When Si0.6C0.27N0.13 glass (ρ = 2.200 g/cm³) is calculated with r2SCAN+rVV10 (remark: a learned potential made the glass), the vibrational entropy at room temperature is 1.68 k_B per atom and the ZPE is 87.8 meV atom⁻¹.
When Y4GaCSb [Cmcm] is calculated with r2SCAN meta-GGA, the energy above hull (E_hull) is 28 meV atom⁻¹, the atomization energy per atom is 5.02 eV per atom, the DOS(E_F) is 0.12 per eV per atom, the bare Sommerfeld coefficient is 1.96 mJ/(mol K²), the density is 5.28 g/cm³ and the spin-orbit-corrected formation energy per atom is -0.809 eV per atom.
When the calcium iridium nickel phosphide CaIrNiP2 [I-4m2] is calculated with PBEsol+DMFT, the Sommerfeld constant is 8.405 mJ/(mol K²).
We ran PBEsol+DMFT on Ir3Rh3Sn2 intermetallic [R-3m] (1/1 SL) and found that its Sommerfeld constant is 23.920 mJ/(mol K²).
When cubic Laves phase ScIr2 is calculated with r2SCAN meta-GGA, the energy above hull (E_hull) is 37 meV atom⁻¹, the atomization energy per atom is 6.90 eV per atom, the DOS(E_F) is 0.61 per eV per atom, the bare Sommerfeld coefficient is 4.29 mJ/(mol K²), the density is 14.32 g/cm³ and the spin-orbit-corrected formation energy per atom is -0.825 eV per atom. Experiment gives ScIr2 (Fd-3m) a formation enthalpy of -199 kJ/mol (by direct synthesis calorimetry).
When AuCu3-type TmTl3 is calculated with r2SCAN meta-GGA, the constant-volume heat capacity at 50 K is 74.4 J/(mol K), the constant-volume heat capacity at 100 K is 92.0 J/(mol K), the constant-volume heat capacity at 200 K is 97.6 J/(mol K), the constant-volume heat capacity at 298 K is 98.8 J/(mol K), the constant-volume heat capacity at 600 K is 99.6 J/(mol K) and the constant-volume heat capacity at 1000 K is 99.6 J/(mol K).
When the magnesium yttrium arsenide Mg2YAs2 [P-3m1] is calculated with r2SCAN meta-GGA, the lowest optical-branch frequency at the BZ center (negative for an imaginary mode) is 129.0 1/cm, the mean coefficient of linear thermal expansion at room temperature is 12.64 10⁻⁶/K, the overall Grueneisen parameter (T = 300 K) is 1.529, the constant-pressure heat capacity (Cp) at room temperature is 119.05 J/(mol K) and the S(298.15 K) is 161.00 J/(mol K).
We ran r2SCAN meta-GGA on TmNiGe [Pnma] and found that its energy above hull (E_hull) is 0.0 meV atom⁻¹, its DOS(E_F) is 0.49 per eV per atom, its bare Sommerfeld coefficient is 3.48 mJ/(mol K²) and its density is 9.85 g/cm³.
When VIrCoNi intermetallic [Pmmm] is calculated with PBEsol+DMFT, the Sommerfeld constant is 18.520 mJ/(mol K²).
We ran r2SCAN+rVV10 on the silver bismuth oxide AgBiO2 [P21/m] and found that its constant-volume heat capacity at 50 K is 29.2 J/(mol K), its constant-volume heat capacity at 100 K is 50.8 J/(mol K), its constant-volume heat capacity at 200 K is 74.8 J/(mol K), its constant-volume heat capacity at 298 K is 85.6 J/(mol K), its constant-volume heat capacity at 600 K is 95.6 J/(mol K) and its constant-volume heat capacity at 1000 K is 98.4 J/(mol K).
When CaPdGe2 [Immm] is calculated with r2SCAN meta-GGA, the energy above hull (E_hull) is 29 meV atom⁻¹, the atomization energy per atom is 4.13 eV per atom, the DOS(E_F) is 0.34 per eV per atom, the bare Sommerfeld coefficient is 3.24 mJ/(mol K²) and the density is 6.12 g/cm³.
When CaPtAgAl5 intermetallic [Imm2] is calculated with r2SCAN meta-GGA, the energy above hull (E_hull) is 57 meV atom⁻¹, the atomization energy per atom is 4.10 eV per atom, the DOS(E_F) is 0.25 per eV per atom, the bare Sommerfeld coefficient is 4.80 mJ/(mol K²), the density is 5.33 g/cm³ and the spin-orbit-corrected formation energy per atom is -0.526 eV per atom.
When the (100) face of TaCo3 intermetallic [I4/mmm] (t_film = 3.6 Å) is calculated with PBEsol+DMFT, the Sommerfeld constant is 46.92 mJ/(mol K²).
When the platinum aluminum germanide Pt6AlGe [P4/mmm] is calculated with r2SCAN meta-GGA, the energy above hull (E_hull) is 40 meV atom⁻¹, the atomization energy per atom is 5.69 eV per atom, the DOS(E_F) is 0.48 per eV per atom, the bare Sommerfeld coefficient is 8.96 mJ/(mol K²), the density is 17.63 g/cm³ and the spin-orbit-corrected formation energy per atom is -0.462 eV per atom.
When the CuSn crystal is calculated with r2SCAN meta-GGA, the volume change on formation from the elements is -4.72 %, the ΔH_f is -10.00 kJ/mol and the energy relative to competing phases is -3.2 kJ/mol.
We ran PBEsol+DMFT on the (001) surface of NiBi2O6 [P42/mnm] (4.9 Å film) and found that its Sommerfeld constant is 12.627 mJ/(mol K²).